Calculated properties

Formula  Space group  Case  Theory  Remark  Result  measured
RbFeO<sub>2</sub> (rubidium ferrite)  Fd-3m  -  DFT-r2SCAN  -  ρ 3.85 g/cc; energy above the lowest-energy combination of other phases 73 meV per atom; cohesive energy per atom 4.48 eV atom⁻¹  -
B2 LiMg  Pm-3m  -  PBE+D3(BJ)  -  volume per atom 18.7 Å³/atom  -
TlBa2NbO6  C2/m  -  DFT-HSE06  -  calculated smallest valence-to-conduction band separation at the same k-point 3.88 eV; ρ 7.50 g/cc; energy above the lowest-energy combination of other phases -26 meV per atom  -
wurtzite silicon carbide  -  -2.25% biaxial strain parallel to (10-10)  HSE06@PBE  -  calculated direct band gap 4.963 eV  unstrained SiC (3C, F-43m): smallest direct gap = 6.0 eV (298 K)
MgTe (magnesium telluride)  F-43m  -  DFT-HSE06  -  calculated smallest valence-to-conduction band separation at the same k-point 3.33 eV  band gap = 3.5 eV (quoted in the Experimental column of Table 1)
cubic magnesium silicide  -  -2.4% biaxial strain parallel to (001)  PBEsol on HSE06 bands with spin–orbit coupling  -  isotropic average of the electron mobility at T = 300 K 643.5 cm² V⁻¹ s⁻¹; average in-plane electron mobility at 300 K (strain plane) 583.0 cm² V⁻¹ s⁻¹; out-of-plane component of the electron mobility μ<sub>n</sub> under in-plane strain (300 K) 764.5 cm² V⁻¹ s⁻¹; μ<sub>h</sub> (300 K, directional average) 243.5 cm² V⁻¹ s⁻¹; average hole mobility in the strained plane at 300 K 256.4 cm² V⁻¹ s⁻¹; μ<sub>h</sub> (300 K, perpendicular to the strained plane) 217.8 cm² V⁻¹ s⁻¹  unstrained Mg2Si (Fm-3m): electron mobility = 400 cm²/(V s) (298 K), hole mobility = 65 cm²/(V s) (300 K, Hall mobility)
GeSiC2  P-4m2  +0.5% uniaxial strain along [001]  vdW-DF-cx  -  electron effective mass 0.30 m_0  -
SnPtSe<sub>4</sub>  P-3m1  substitutional Al impurity at the Sn site, 1-in-4 replacement  PET-OMat-S (machine-learned potential)  doubtful: it includes the strain energy of another functional's geometry  substitution energy -0.92 eV  -
Na<sub>2</sub>HgSnSe<sub>4</sub>  Pmn2<sub>1</sub>  -  DFT-r2SCAN  -  formation enthalpy -0.74 eV atom⁻¹  -
Rb<sub>2</sub>LiCoF<sub>6</sub>  R-3m  -  r²SCAN+U  -  ρ 4.15 g/cc; energy above the lowest-energy combination of other phases -16 meV per atom  -
AlTi  P6<sub>3</sub>/mmc  -  DFT-r2SCAN  -  electrical resistivity at 300 K 34.9 micro-ohm cm  AlTi (P4/mmm): resistivity = 31 μΩ cm (295 K)
BN (boron nitride)  P-6m2  optimized from the WC prototype  rev-vdW-DF2  -  ρ 3.479 g/cc; mean nearest-neighbour distance 1.813 Å; lattice parameter a 2.474 Å; c-axis lattice parameter 2.234 Å; shortest B nearest-neighbor distance 1.813 Å  BN (cubic (borazon), F-43m): density = 3.45 g/cm³ (single crystal)